Simulation summary

Mn8Co10NiPd [I4/mmm, No. 139], at p = 7.5 GPa by PBEsol+DMFT → computed Eg 0.00 eV
K3LaO3 [Imma, No. 74] by HSE06 → computed Eg 2.48 eV
NaErCl4 [P2/c, No. 13] by HSE06 (remark: 4f levels left out) → computed Eg 6.24 eV
SrLaZnRuO6 [P21, No. 4] by HSE06 → computed Eg 2.62 eV
HfVBr6 [P-31m, No. 162] by HSE06 → computed Eg 2.85 eV
Ag3AlGa2Se6 [C2, No. 5] by PBEsol (remark: doubtful: the gap is so narrow that the bands may be crossed or inverted) → computed Eg 0.07 eV
ordered Cs0.5Rb0.5AuClF2 [Cm, No. 8] by HSE03 → computed Eg 2.46 eV
Sc2GeI2 [R-3m, No. 166] by HSE06 → computed Eg 0.41 eV
Pd9AlIn2 [Immm], +1.6% biaxial strain in the (001) plane by HSE06 → computed Eg 0.00 eV
X2-YSO [C2/c, No. 15], (001) biaxial strain, ε = -2% by HSE06 → computed Eg 6.64 eV [expt.: unstrained Y2SiO5 (C2/c): optical gap = 6.69 eV (8 K)]
nickel(II) telluride(11-20) slab [R3m, No. 160], 20.7 Å thin film by HSE06 → computed Eg 0.00 eV
YScUO6 [P-31c, No. 163] by HSE06 → computed Eg 3.91 eV
ScIn(BO3)2 [R-3] by GW (G0W0 from r2SCAN) → computed Eg 6.80 eV
C15H12AgF3N4O3S [P-1, No. 2] by HSE06 → computed Eg 3.97 eV
n = 2 Ruddlesden–Popper Sr3Ti2O7 by GW (G0W0 from r2SCAN) → computed Eg 3.84 eV [expt.: band gap = 3.2 eV (layered perovskite)]
BTe3O3F15 [P63/m, No. 176], (0001) biaxial strain, ε = +3% by PBEsol+D3(BJ) → computed Eg 4.39 eV
ScHf2N3 [P-3m1, No. 164] by HSE06 → computed Eg 0.00 eV
C2HgN2Se2 [C2/m, No. 12], at p = 2 GPa by HSE06+D3 → computed Eg 2.82 eV
SbNbO4 [I41/a, No. 88] by HSE06 → computed Eg 2.85 eV [expt.: SbNbO4 (Pna21): band gap = 3.12 eV (powder)]
Mg2Zr2Zn [I4/mmm, No. 139] by r2SCAN → computed Eg 0.00 eV
lithium thulium oxide [I41/amd, No. 141] by r2SCAN (remark: 4f levels left out) → computed Eg 5.22 eV
Ba2ScMoO6 [I4/mmm] by r2SCAN+U → computed Eg 0.74 eV
barium metaplumbate [Imma, No. 74] by evGW@r2SCAN (remark: doubtful) → computed Eg 0.91 eV
CaZnP [C2/m, No. 12] by HSE12 → computed Eg 1.40 eV